Calculated properties

[PBE+D3(BJ)] Hf2ZrS5Se [Cm], two-dimensional crystal, 1 layer: computed smallest direct gap = 0.997 eV
[PET-OMAD-S (machine-learned potential)] zinc-blende SiGe [F-43m]: polycrystalline shear modulus in the Voigt-Reuss-Hill approximation = 46.44 GPa, E_VRH = 115.9 GPa, elastic constant C11 = 120.8 GPa, elastic constant C12 = 54.38 GPa, elastic constant C44 = 58.12 GPa, isotropic Poisson ratio (VRH) = 0.248
[DFT (r2SCAN)] LiTi2V2O6 [C2/m]: E_f = -2.81 eV per atom
[DFT-PBEsol] B2AsSb [R3m], +3% biaxial strain in the (11-20) plane: lowest zone-center optical phonon frequency (negative if imaginary) = 111.1 1/cm, κ_l,avg (300 K) = 227.6 W/(m K), in-plane (⊥ c) lattice thermal conductivity at 300 K = 268.5 W/(m K), lattice contribution to the c-axis thermal conductivity at 300 K = 145.8 W/(m K), isotropic average of the lattice thermal conductivity tensor at 300 K in the absence of isotopic disorder = 285.7 W/(m K)
[hybrid DFT (HSE06)] CrAsO4 [I4_1md]: computed minimum direct band gap = 2.95 eV, ρ_calc = 5.57 g/cm3
[hybrid DFT (HSE06)] Na2PtTe2 [Cmc2_1]: computed minimum direct band gap = 2.02 eV
[HSEsol] Rb2Be3TeSe3 [Cc]: total magnetic moment per atom = 0.00 μB/atom
[DFT (r2SCAN)] LuSF [P4/nmm]: average volume per atom = 15.3 Å³/atom; vs observed: LuSF (R-3m): volume = 18.72 Å³/atom (diffraction)
[DFT (r2SCAN)] Na5OsO6 [C2/m]: E_f = -1.62 eV per atom
[PET-MAD-S 1.6 (machine-learned potential)] K2PtBr4 [P4/mmm]: average volume per atom = 33.6 Å³/atom
[DFT-PBE] TiO2 [P6_222]: computed band-gap energy = 3.37 eV; vs observed: TiO2 (anatase, I41/amd): band gap = 3.2 eV (bulk value)
[MACE-MPA-0 (machine-learned potential)] Ta3Nb2VN6 [P3]: lowest zone-center optical phonon frequency (negative if imaginary) = 83.85 1/cm
[PBE+U] CrOCl, Se_Cl in a sheet, 12.5% Se (remark: doubtful): electron affinity = 5.67 eV
[DFT-PBEsol] hcp Cd, +1.5% biaxial strain in the (10-10) plane (remark: doubtful): density of states N(E) averaged over approximately E_F ± 0.2 eV = 0.243 states/eV per atom, strain energy E_s = 3.464 meV/atom
[DFT (r2SCAN)] Mn6FeIrGe [Pmn2_1]: E_f = -0.16 eV per atom
[DFT (r2SCAN)] NdCoC2 [Amm2]: E_f = -0.29 eV per atom
[r2SCAN] GaAs with Be impurities at 10^19.21 cm⁻³, grown at 950 °C under conditions corresponding to 0.41 on a scale from anion-poor (0) to anion-rich (1): log10 hole carrier concentration (cm-3) = 19.21, acceptor ionisation energy = 0.0202 eV, log₁₀(compensating charge density/cm⁻³) = 12.92, supersaturation in energy terms = -0.771 eV
[PBE+D3(BJ)] Nb2WMoS8 [Pmm2], +3% uniaxial strain along [100], other dimensions held: mean nearest-neighbour distance = 2.425 angstrom, d_min(S–first shell) = 2.405 angstrom, first-shell S bond distance (max.) = 2.465 angstrom
[DFT (r2SCAN)] CuRhSe2 [R3m]: ρ_calc = 7.19 g/cm3, energy relative to the most stable decomposition products = 73 meV/atom, cohesive energy (E_coh) = 3.95 eV per atom, electronic density of states at the Fermi level N(E_F) = 0.16 per eV per atom
[r2SCAN+D3(BJ)] CuAu-ordered Ga2AsP [P-4m2]: average volume per atom = 21.4 Å³/atom
[DFT-PBEsol] ZrVGe2 [P4/mmm]: ρ_calc = 6.732 g/cm3, mean nearest-neighbour distance = 2.598 angstrom, lattice parameter a = 3.694 angstrom, unit cell dimension c = 5.195 angstrom, ⟨d_NN⟩ (Ge site, 6-fold coordination) = 2.607 angstrom
[DFT (r2SCAN)] RuSe2 [P4_2/mnm]: ρ_calc = 7.061 g/cm3, mean nearest-neighbour distance = 2.446 angstrom, lattice parameter a = 5.636 angstrom, unit cell dimension c = 3.835 angstrom, ⟨d_NN⟩ (Se site, 3-fold coordination) = 2.455 angstrom; vs observed: RuSe2 (pyrite, Pa-3): density = 8.25 g/cm³
[DFT (r2SCAN)] Na3NbO4 [I-42m] (remark: without LO-TO splitting): maximum zone-center phonon frequency (no LO-TO splitting) = 816 1/cm
[DFT (r2SCAN)] Hf5Si3 [P6_3/mcm]: total magnetic moment per atom = 0.00 μB/atom